Simulation summary

Er2Ru3Ge5 (space group Ibam) / DFT-r2SCAN / Ge 4p orbital occupancy per atom 2.7 / band center ε_4p − EF of occupied Ge states -3.85 eV
TiFe14Al (space group Cmmm) / r²SCAN+DMFT at 600 K with a fixed double counting / minimum of the magnetic-ion character at the VBM and at the CBM (DMFT, 0 if gapless or if the gap is set by a wide band) 0.00 % / DMFT average long-lived local moment per Fe atom 1.50 μ_B
Cd2(SO4)(OH)2 (space group C2/c) / DFT-r2SCAN / αe 2.66 / binding energy of the electron polaron 122 meV / effective mass of the electron polaron 0.73 mₑ / hole Fröhlich parameter αh 5.60 / average ħω_LO 44 meV
InSb2Te (space group P4/mmm) / r²SCAN+rVV10 / band center ε_5p − EF of occupied Sb states -3.18 eV / Te 5s orbital occupancy per atom 1.7 / band center ε_5s − EF of occupied Te states -11.72 eV / Te 5p orbital occupancy per atom 4.2 / band center ε_5p − EF of occupied Te states -3.40 eV
AgScP2O7 (space group C2) / DFT-r2SCAN (remark: signs depend on the cell's orientation) / piezoelectric coefficient e34 0.12 C/m2 / piezoelectric coefficient e36 -0.23 C/m2
titanium disilicide (010) (Fddd) on top of hexagonal SrCuAs(0001) / r²SCAN+rVV10 / closest atomic contact across the interface 3.13 angstrom / interface dipole barrier 2.31 eV
β-TaNO / PET-OMAD-S+D3(BJ) (machine-learned potential) / V/N 10.4 Å3/atom; vs lab value: volume 10.66 Å³/atom (diffraction)
melt-quenched amorphous silicon boron potassium oxide (B/(Si+B+K) = 0.21, K/(Si+B+K) = 0.16) / r²SCAN+rVV10 (remark: a learned potential made the glass) / optical dielectric constant 2.15 / εs 4.92
LaMgCrSnO6 (space group Pc) / r²SCAN+U / computed electronic band gap 2.73 eV
C4H10Cl2FeN2 (space group C2/c) / r²SCAN+rVV10 / μ_Fe 3.42 μ_B / μ_Cl 0.07 μ_B
Co6Ga5 (space group C2/m) / DFT-r2SCAN / magnetization 0.69 T / spin polarization P at the Fermi energy -10 %
MgCuZn3 (space group Cmcm) / DFT-r2SCAN / worst-axis resistivity scaling figure of merit ρ0 × λ 16.8 ×10⁻¹⁶ Ω m²
Ta2Cr2C3 (space group R-3m), (10-17) surface / DFT-r2SCAN / E_surf 1.76 J m-2
Ca5Si2N6 (space group C2/m), calcium self-interstitial / DFT-HSE06 (remark: further charges may be stable) / (+2/+1) thermodynamic transition level above the valence band edge 3.07 eV / (+2/+1) thermodynamic transition level below the conduction band edge 0.65 eV
Ag2SbSeS2 (space group Cmc21) / r²SCAN+rVV10 / Bader partial charge averaged over Ag sites 0.41 e / Bader partial charge averaged over Sb sites 1.22 e / Bader partial charge averaged over Se sites -0.56 e / Bader partial charge averaged over S sites -0.75 e
ScNi4Sn (space group F-43m) / DFT-r2SCAN / plasma frequency 2.97 eV / r.m.s. Fermi speed 2.66 ×10⁵ m/s / figure of merit ρ0λ 15.6 ×10⁻¹⁶ Ω m²